First-principles data

Calculations on O4Rb3Ta (Pmmn) with r²SCAN yield a heat of formation of -2.41 eV/atom.
Calculations on H2Rh (P6_3mc) with GGA-PBEsol yield an ω_log of 23.4 meV, a clean-limit London penetration depth of 41 nm, a superconducting coherence length in the clean limit of 4219 nm and a λ × mean-squared phonon energy of 1565 meV².
With LDA (VWN), we obtain for face-centered cubic Pd (remark: doubtful) an average DOS within approximately ±0.4 eV of the Fermi level of 1.613 states/eV per atom.
With spin-polarised G0W0@r²SCAN (with PBEsol+U's spin-orbit coupling added), we obtain for As2MnO6 (P-31m) a CBM spin splitting (G0W0+SOC, r²SCAN starting point) of 0.00 eV, an Eg (r²SCAN+G₀W₀+SOC) of 4.24 eV and an energy of the lowest unoccupied d level above the conduction band minimum (G0W0 on r2SCAN, with SOC) of 2.05 eV.
Calculations on Rb2S4Te (C2/m) with r²SCAN+rVV10 yield a heat of formation of -0.76 eV/atom.
Calculations on rhombohedral CuO2Sc with r²SCAN+rVV10 yield a magnetic moment per atom of 0.00 μB per atom.
With PET-OMAD-S (machine-learned potential), we obtain for AlCu (P3m1) a cell volume per atom of 13.5 Å^3/atom. When AlCu (C2/m) is measured, the volume is 14.03 Å³/atom (diffraction).
Calculations on a 2D slab of S7SeSn3Ti (Cm) (1-layer-thick film) with r²SCAN+D3(BJ) yield a cleaving energy of 0.30 J m-2.
With r²SCAN+rVV10, we obtain for Ca4PbO5 (P21/m) a magnetic moment per atom of 0.00 μB per atom.
With r²SCAN+D3(BJ), we obtain for a 2D slab of NbS3SeSn (Cm) (1-layer-thick film) a cleaving energy of 0.33 J m-2.
Calculations on NbSBr2 (C2) with r²SCAN yield an ε∞ (r2SCAN) of 6.28.
With r²SCAN, we obtain for B2Co2GdRh (Cmmm) a shear elastic modulus of 121 GPa and a modulus of elasticity of 303 GPa.
Calculations on SeTeTlZr (P3m1) with r²SCAN+rVV10 yield a crystal density of 7.01 g/cc, a cohesive energy of 4.32 eV/atom and a density of states at the Fermi energy of 0.591 per eV per atom.
Calculations on Ru2RhNi (P3m1) with GGA-PBEsol yield an elastic constant C13 of 176.3 GPa, an elastic constant C33 of 531.5 GPa, an elastic constant C44 of 99.79 GPa, an intraband plasma frequency ωp (isotropic average) of 6.502 eV, an intraband plasma frequency ωp (E ∥ ab) of 6.707 eV and a c-axis unscreened plasma energy of 6.070 eV.
Calculations on a sheet of BiSbSTe2 (R3m) (1 layer) with PBE+D3(BJ) yield a cleaving energy of 0.43 J m-2.
Calculations on an In(10-10) slab (P6_3/mmc) (thickness t = 11.4 Å) with r²SCAN yield a calculated energy gap of 0.00 eV. In experiments on bulk In (I4/mmm), the band gap is 0 eV (a metal, no gap).
With r²SCAN, we obtain for V3MoP4 (P-6m2) a cell volume per atom of 13.6 Å^3/atom.
Calculations on OsAsP (P2/m) with Boltzmann equation in r²SCAN yield an off-diagonal fraction κOD/κL at 300 K (BTE, r2SCAN) of 0.0 %, an avg. lattice thermal conductivity (LTC) at 300 K with the r2SCAN meta-GGA of 28.3 W m-1 K-1, a ratio of κL in the most conductive direction to that in the least conductive at 300 K (Boltzmann transport, r²SCAN) of 1.35, a lattice thermal conductivity along the least conductive direction at 300 K (BTE, r2SCAN) of 24.02 W m-1 K-1 and a r2SCAN Boltzmann-equation mean phonon linewidth relative to frequency at 300 K of 0.5 %.
Calculations on PbHg2S3 (C2) with HSE06+D3 yield a heat of formation of -0.34 eV/atom.
Calculations on BaI4Pb (R-3m) with HSE yield a calculated direct band gap of 3.51 eV.
With r²SCAN+rVV10, we obtain for BaPdS2 (Cmcm) a bulk modulus K of 49 GPa.
Calculations on rock salt SeSn with GGA-PBEsol yield a bulk modulus K of 56 GPa. In experiments on SeSn (Pnma), the bulk modulus is 31 GPa (isothermal).
With PBE0, we obtain for AlBNAs (R3m) a calculated energy gap of 1.71 eV.
With r²SCAN, we obtain for LuBe2C2 (P-3m1) a crystal density of 7.24 g/cc and a density of states at the Fermi energy of 0.36 per eV per atom.